r2SCAN gives AlMn2O6 (space group P-31m) a volume of 9 Å³ per atom.
r2SCAN predicts that Ca3Rh2Bi3 (space group Cmcm) has a volume of 26 Å³ per atom.
PBEsol predicts that O8Pb6Sn (space group Fm-3m) has a volume of 18 Å³ per atom.
r2SCAN predicts that Se4Zr3 (space group Cmmm) has a volume of 22 Å³ per atom.
r2SCAN+rVV10 predicts that C7H11O15S2Sc3 (space group P-1) has a volume of 10 Å³ per atom.
r2SCAN gives Au2InSi3Sn2 (space group P-3m1) a volume of 23 Å³ per atom.
r2SCAN gives Bi2O3 (bismuth trioxide) (space group R-3c) a volume of 16 Å³ per atom. Measurements on Bi2O3 (P-421c) find a volume of 16.88 Å³/atom (diffraction).
PET-OMat-S (machine-learned potential) predicts that Ti3Co4Rh (space group R-3m) has a volume of 13 Å³ per atom.